formula  theory  calculated least direct gap [eV]  calculated band gap with spin-orbit coupling [eV]  experiment
1T-zirconium diselenide  DFT-HSE06  1.80  0.81  smallest direct gap = 1.61 eV, band gap = 1.18 eV